formula; symmetry; system; functional; volume [Å³/atom]; measured
rock-salt CsF; Fm-3m; at 2 GPa; PET-OMAD-S (machine-learned potential); 24.6; CsF (Fm-3m) at ambient pressure: volume 27.11 Å³/atom (diffraction)
IrBeGe; Pnma; -; DFT (r2SCAN); 12.9; -
Ba2CeLuO6; Pm; -; DFT (r2SCAN); 17.0; -
ThPtBe; P4/nmm; -; DFT (r2SCAN); 18.9; -